Simulation summary

Compound & Symmetry & System & Method & Remark & Result & measured \\
\hline
In3AuNi2Y3 (10-10) surface & P-62m & 13.0 Å film & vdW-DF2 & - & work function φ 3.78 eV & - \\
Pd2La2O5 & P42/m & - & r2SCAN & - & thermal pressure coefficient along the a axis at 300 K 3.6 MPa/K; b-axis thermal pressure coefficient at 300 K 3.6 MPa/K; c-axis thermal pressure coefficient at 300 K 3.8 MPa/K & - \\
o-Zr3N4 & - & - & HSE06 & - & calculated minimum direct band gap 2.02 eV; calculated energy gap including spin-orbit interaction 2.01 eV; density ρ 6.38 g cm⁻³; energy relative to competing phases -17 meV atom⁻¹ & band gap = 1.8 eV (optical absorption); Zr3N4 (cubic Th3P4 type, I-43d): band gap = 1.6 eV (direct; spectroscopy combined with theory, soft X-ray spectroscopy); Zr3N4 (phase not stated): density = 5.9 g/cm³ \\
La5Sb4Te & Immm & - & r2SCAN+rVV10 & - & Vzz at the Te nucleus -2.40 ×10²¹ V/m²; ηQ(Te) 0.83 & - \\
HgGe3Si4As2 & C2 & temperature: 300 & self-consistent phonons (a learned potential corrected by r2SCAN+rVV10, on DFT's structure as the potential relaxed it when warm) & - & lowest static phonon frequency in the supercell at 300 K (SCPH, r2SCAN-corrected potential) 38 cm⁻¹; SCPH static frequency of the lowest cell-doubling phonon at 300 K with an r2SCAN-corrected MLIP 41 cm⁻¹; static frequency of the lowest Γ-point optical phonon at 300 K from SCPH with an r2SCAN-corrected potential 60 cm⁻¹; static frequency of the softest zone-centre optic mode, when that mode is polar, from SCPH at 300 K using an r²SCAN-corrected interatomic potential 60 cm⁻¹; anharmonicity measure σ at 300 K from SCPH with an r2SCAN+rVV10-corrected potential 0.18; volume at 300 K from SCPH with an r2SCAN-corrected machine-learned potential 22.38 Å3/atom & - \\
corundum-type Ta2Mg4O9 & - & at 300 K & r2SCAN & - & median phonon MFP for thermal transport 71 nm; median group velocity vg of the heat carriers 3.6 km/s; τ_median of heat-conducting phonons 17 ps & - \\
Sr3CaIrO6 & R-3c & - & r2SCAN & - & volume per atom 14.3 Å3/atom & - \\
P-1 In4Sn3O12(001)/P42/nmc HfO2(100) & - & - & r2SCAN+rVV10 & - & work of separation 1.95 J/m^2; minimum interfacial distance 2.00 angstrom; interface dipole potential 0.48 eV & - \\
IrPtS4 & C2/m & - & r2SCAN+rVV10 & - & real part of the dielectric constant at a wavelength of 633 nm 7.9; imaginary part of the dielectric constant at a wavelength of 633 nm 9.3 & - \\
SrCuScS3 & Cmcm & at 300 K & r2SCAN & - & a-axis lattice thermal conductivity 4.1 W m-1 K-1; lattice thermal conductivity κl in the b direction 2.1 W m-1 K-1; lattice thermal conductivity along [001] 2.1 W m-1 K-1 & - \\
Pt3Sr2Ge5 & Ibam & - & r2SCAN & - & average atomic basin volume of strontium from Bader analysis 17.7 Å3; average atomic basin volume of platinum from Bader analysis 24.2 Å3; average atomic basin volume of germanium from Bader analysis 18.1 Å3 & - \\
Mg-terminated cubic perovskite-structured KMgF3(001)–TiAl(101) interface & - & - & r2SCAN+rVV10 with HSE06 band edges & - & n-SBH 3.52 eV & - \\
Au3Rb9O2 & P-3m1 & - & r2SCAN & - & CIELAB lightness 28; a* (CIELAB colour) 6; colour coordinate b* -12; chroma (C*ab) 14 & - \\
PuO2(OH)2 & C2/m & - & r2SCAN+rVV10 & - & closest O–H contact distance 0.97 angstrom; closest Pu–O contact distance 1.76 angstrom & - \\
AuPdMg & P63/mmc & - & r2SCAN & - & calculated energy gap including spin-orbit interaction 0.00 eV & - \\
TiIrRhIn & I-4m2 & - & HSE06 & - & lowest zone-center optical phonon frequency (negative if imaginary) 140.4 cm⁻¹ & - \\
AgMn3(BO3)4 & R32 & - & r2SCAN+U & - & average atomic basin volume of silver from Bader analysis 16.1 Å3; average atomic basin volume of manganese from Bader analysis 7.2 Å3; average atomic basin volume of boron from Bader analysis 1.5 Å3; average atomic basin volume of oxygen from Bader analysis 12.4 Å3 & - \\
Sn7Pt2Ba3 & Cmmm & - & r2SCAN & - & stiffness matrix element C11 95.9 GPa; stiffness matrix element C12 42.4 GPa; stiffness matrix element C13 34.1 GPa; stiffness matrix element C22 105 GPa; stiffness matrix element C23 33.7 GPa; stiffness matrix element C33 85.8 GPa & - \\
TiMgO3 (100) surface & P-1 & 10.0 Å film & PBEsol & - & E_vac − E_CBM 2.09 eV & - \\
Ni5CuGa6 & Cmmm & - & r2SCAN & - & 4p orbital population per Ga atom (occupied states) 2.4; Ga 4p-band center vs. EF (occupied states) -4.81 eV & - \\
MnAl2 & Pnma & - & r2SCAN & - & CIELAB lightness 79; a* (CIELAB colour) 0.00; colour coordinate b* 2; chroma (C*ab) 2 & - \\
Ni9TiSb2 & P4/mmm & - & r2SCAN & - & 3d orbital population per Ti atom (occupied states) 2.9; Ti 3d-band center vs. EF (occupied states) -2.91 eV; 3d orbital population per Ni atom (occupied states) 8.9; Ni 3d-band center vs. EF (occupied states) -2.17 eV; 5s orbital population per Sb atom (occupied states) 1.6; Sb 5s-band center vs. EF (occupied states) -11.16 eV & - \\
stannite HgCu2SiTe4 & - & Nb substituting for Cu, 1 in 8 & r2SCAN & doubtful: the moment doesn't fit the electron count, so bands are partly filled on this k-mesh & net spin magnetization integrated over the cell 0.537 μ_B; max. atomic spin moment ms 0.673 μ_B & - \\
Zn4V2O9 & P21 & electrons & r2SCAN + SOC & - & Seebeck coefficient S at T = 900 K and doping concentration 1e+18 cm⁻³ -731 μV/K; Seebeck coefficient S at T = 900 K and doping concentration 1e+19 cm⁻³ -533 μV/K; Seebeck coefficient S at T = 900 K and doping concentration 1e+20 cm⁻³ -334 μV/K; Seebeck coefficient S at T = 900 K and doping concentration 1e+21 cm⁻³ -133 μV/K & - \\
Al3FeSc2Ca2 & P4/mmm & double counting: fixed, bands: r2scan, kelvin: 600 & r2SCAN+DMFT at 600 K with a fixed double counting & - & magnetic-ion share of the DMFT DOS at the gap edge where that share is smaller (0 if gapless or if a wide band sets the gap) 0.00 %; DMFT lasting moment m averaged over the Fe sites 2.26 μ_B & - \\
amorphous Nb0.9Si0.1O2.45 on 4H-SiC & - & - & r2SCAN with hybrid band edges & a learned potential made the glass & hole injection barrier 2.51 eV & - \\
ordered Mg0.25Hg0.75Se & P-43m & Li substituting for Hg, in the growth that favours it most & r2SCAN+rVV10 with HSE06 band edges & - & ΔEf(q = +1) with the Fermi energy at the VBM 0.84 eV; ΔEf(q = 0) with the Fermi energy at the VBM 0.81 eV; ΔEf(q = -1) with the Fermi energy at the VBM 0.83 eV & - \\
UO3 & P212121 & - & r2SCAN & - & G-modulus 49.4 GPa; modulus of elasticity 125 GPa; Poisson's ratio 0.26; density ρ 8.80 g cm⁻³; bulk modulus 86.8 GPa; elastic anisotropy (universal index) 0.74 & density = 8.85 g/cm³ (η, X-ray) \\
C6H6AgNO4 & P21/c & - & r2SCAN+rVV10 & - & electron effective mass along b 1.0 m₀; effective electron mass at 10° to the c direction 1.5 m₀; conduction-band effective mass 10° off the bc-plane normal 3.2 m₀ & - \\
SnGaRh2Ca & P4/nmm & - & r2SCAN & - & bare conduction-electron plasma energy Ep 4.09 eV; lowest of the three principal unscreened plasma energies 3.18 eV; energy of the lowest-lying plasmon 12.46 eV; −ε1/ε2 at 633 nm 0.19; solar absorptance αs (opaque) 38 %; visible light transmittance of a 10 nm film 29 % & - \\
NiO2F2 & P-1 & +1.2% uniaxial strain along [010] & rVV10 & - & lowest zone-center optical phonon frequency (negative if imaginary) 145.9 cm⁻¹ & - \\
In2Sc3YN6 & C2 & neutral vacant Sc site (site 3 of 3), 36-atom cell & HSE06 & doubtful: the moment doesn't fit the electron count, so bands are partly filled on this k-mesh & calculated largest eigenvalue gap in the neighborhood of the Fermi level 2.029 eV; calculated HOMO-LUMO gap 0.000 eV; net spin magnetization integrated over the cell 1.5 μ_B; max. atomic spin moment ms 0.440 μ_B & - \\